Q: What does r²SCAN+rVV10 give for Na3TiV2Te6 (C2/m)?
A: The magnetisation is 0.19 T and the spin polarisation at Fermi level is 89 %.

Q: What does r2SCAN give for cubic ZnPdMg6Ba2 (No. 225)?
A: The magnetisation is 0.073 T and the spin polarisation at Fermi level is 37 %.

Task: estimate the r²SCAN+U result for triclinic MoSn2CsF8 (No. 2).
Answer: magnetisation 0.15 T

As measured, NpOs2 (Fd-3m) has a net moment of 0.147 μB/atom (extrapolated to zero field, by magnetisation measurements, on a polycrystal).
Task: estimate the r2SCAN result for NpOs2 (Fd-3m).
Answer: magnetisation 0.67 T and spin polarisation at Fermi level 41 %

Task: estimate the r2SCAN result for hexagonal Cd3Na5F12 (No. 189).
Answer: magnetisation 0.043 T and spin polarisation at Fermi level -100 %

Task: estimate the r2SCAN result for triclinic Lu5Gd3O12 (No. 1).
Answer: magnetisation 0.28 T

Task: estimate the r²SCAN+U result for CdNpMoO6 (P42nm).
Answer: magnetisation 0.30 T

Q: What does r²SCAN+rVV10 give for cubic GdLiRb2I6 (No. 225)?
A: The magnetisation is 0.20 T.

Task: estimate the r²SCAN+rVV10 result for orthorhombic PuCdCsTe3 (No. 63).
Answer: magnetisation 0.26 T

Task: estimate the r²SCAN+U result for Na3Ag3CuF8 (C2/m).
Answer: magnetisation 0.055 T

Q: What does r²SCAN+U give for PuTcF7 (P21)?
A: The magnetisation is 0.16 T.

Task: estimate the r2SCAN result for monoclinic Sc6PTe5 (No. 12).
Answer: magnetisation 0.031 T and spin polarisation at Fermi level -39 %

In experiments on RhRu4FeTi2B2 (P4/mbm), the saturation moment per atom is 0.06 μB.
Q: What does r2SCAN give for monoclinic RhRu4FeTi2B2 (No. 10)?
A: The magnetisation is 0.021 T and the spin polarisation at Fermi level is 4 %.

Task: estimate the r2SCAN result for orthorhombic Ag4Sr4Ba3 (No. 71).
Answer: magnetisation 0.003 T and spin polarisation at Fermi level 2 %

Q: What does r2SCAN give for cubic ZnBa4 (No. 221)?
A: The magnetisation is 0.020 T and the spin polarisation at Fermi level is -15 %.

Task: estimate the r2SCAN result for monoclinic Tc3Np2Ge4 (No. 14).
Answer: magnetisation 0.49 T and spin polarisation at Fermi level 39 %

Q: What does r2SCAN give for tetragonal Sn2TaTi5 (No. 139)?
A: The magnetisation is 0.10 T and the spin polarisation at Fermi level is -8 %.

Task: estimate the r²SCAN+U result for triclinic NpAg2SrCl8 (No. 2).
Answer: magnetisation 0.099 T

Task: estimate the r2SCAN result for CoRh5 (P-3m1).
Answer: magnetisation 0.39 T and spin polarisation at Fermi level -20 %

Task: estimate the r²SCAN+rVV10 result for monoclinic U2MgRb2S6 (No. 12).
Answer: magnetisation 0.15 T and spin polarisation at Fermi level 100 %

Task: estimate the r²SCAN+U result for rhombohedral AcCo3K2F12 (No. 148).
Answer: magnetisation 0.43 T and spin polarisation at Fermi level -100 %

Q: What does r2SCAN give for monoclinic GaAc2Si (No. 11)?
A: The magnetisation is 0.001 T and the spin polarisation at Fermi level is 7 %.

Q: What does r2SCAN give for tetragonal AgFeSc2 (No. 123)?
A: The magnetisation is 0.16 T and the spin polarisation at Fermi level is -25 %.

Q: What does r2SCAN give for tetragonal Co4MoTi5 (No. 123)?
A: The magnetisation is 0.25 T and the spin polarisation at Fermi level is 30 %.

Task: estimate the r2SCAN result for orthorhombic Ga6Ni6Mg (No. 71).
Answer: magnetisation 0.043 T and spin polarisation at Fermi level 20 %

Q: What does r2SCAN give for tetragonal NiCoScSi2 (No. 119)?
A: The magnetisation is 0.20 T and the spin polarisation at Fermi level is 21 %.

Q: What does r²SCAN+U give for monoclinic Np3YK4O12 (No. 12)?
A: The magnetisation is 0.075 T.

Task: estimate the r2SCAN result for rhombohedral TcRbF6 (No. 166).
Answer: magnetisation 0.18 T

Q: What does r2SCAN give for orthorhombic Al3Sc7 (No. 71)?
A: The magnetisation is 0.16 T and the spin polarisation at Fermi level is 49 %.

Task: estimate the r2SCAN result for cubic Pt6Mn2B (No. 225).
Answer: magnetisation 0.86 T and spin polarisation at Fermi level -1 %

Experimentally, Mn7LaO12 (C2/m) has a net moment of 0.2 μB/atom (a remanent moment, at a low temperature, by magnetisation measurements, on a polycrystal).
Q: What does r2SCAN give for cubic Mn7LaO12?
A: The magnetisation is 1.57 T and the spin polarisation at Fermi level is 100 %.

Task: estimate the r2SCAN result for cubic Cr2InS4 (No. 227).
Answer: magnetisation 0.57 T and spin polarisation at Fermi level 77 %